Ru(101̄1)/ScAl₃N₄(010) [wurtzite (11-20)] stack / r2SCAN+rVV10 / shortest distance across: 2.11 Å / interface dipole: 1.53 eV
MnP-type RhSb / r2SCAN / shear modulus: 63.6 GPa / Young's modulus: 167 GPa / Poisson ratio: 0.31 / density: 10 g/cm³ / hydrostatic bulk modulus: 145 GPa / universal anisotropy index: 0.52; vs experiment: density = 10.27 g/cm³ (MnP type, bracketed value, consistent with X-ray cell)
triclinic Sn₂CrInCl₈ (#2) / r2SCAN+U+rVV10 / site moments (Cr): 2.72 μB
monoclinic FeTlKCl₅ (#15) / r2SCAN+U+rVV10 / calculated band gap: 2.0 eV
tetragonal Sc₂MgCAs (#123) / HSE06 (remark: without LO-TO splitting) / highest zone-center phonon: 689 cm⁻¹
hcp Gd (#194) / vdW-DF-cx / volume: 31 Å³ per atom; vs experiment: volume = 33.05 Å³/atom (106 K, diffraction)
orthorhombic PtYGe (#44) / r2SCAN / states at Fermi level with spin-orbit coupling: 0.31 per eV per atom
ZrTaTe4 (P-3m1) / r2SCAN+rVV10 / wavelength (dip in reflectance): 490 nm / reflectance (dip in reflectance): 26 %
hexagonal Ta₃RhS₆ (#182) / r2SCAN / formation energy: -1.1 eV per atom
orthorhombic MgKCl₃ / r2SCAN / formation energy: -2.2 eV per atom
triclinic TiVP₂O₈ (#1) / r2SCAN+U / electron density of states mass: 11 m_e / effective density of conduction states at 300 K: 8.9e+20 per cm³ / distance to the next conduction band of its spin: 0.01 eV / distance to the conduction bottom of the other spin: 0.13 eV / hole density of states mass: 13 m_e / effective density of valence states at 300 K: 1.2e+21 per cm³
monoclinic PtRhSb₆ (#12) / r2SCAN+rVV10 / states at Fermi level with spin-orbit coupling: 0.53 per eV per atom
tetragonal Ru₃W (#139) / r2SCAN / shear modulus: 182 GPa / Young's modulus: 461 GPa / Poisson ratio: 0.27 / density: 14.3 g/cm³ / hydrostatic bulk modulus: 332 GPa / universal anisotropy index: 0.60
Np2Se (P-3m1) / HSE06 / calculated band gap: 0.0 eV
ScFe2Al4 (I4/mmm) / r2SCAN / states at the Fermi level per eV per atom of its element (Sc 3d): 1.16 / states at the Fermi level per eV per atom of its element (Fe 3d): 0.81 / states at the Fermi level per eV per atom of its element (Al 3p): 0.17
rhombohedral Pt₂KS₃ (#166) / HSE06 / calculated least direct gap: 2.12 eV / calculated band gap with spin-orbit coupling: 2.03 eV / calculated least direct gap with spin-orbit coupling: 2.03 eV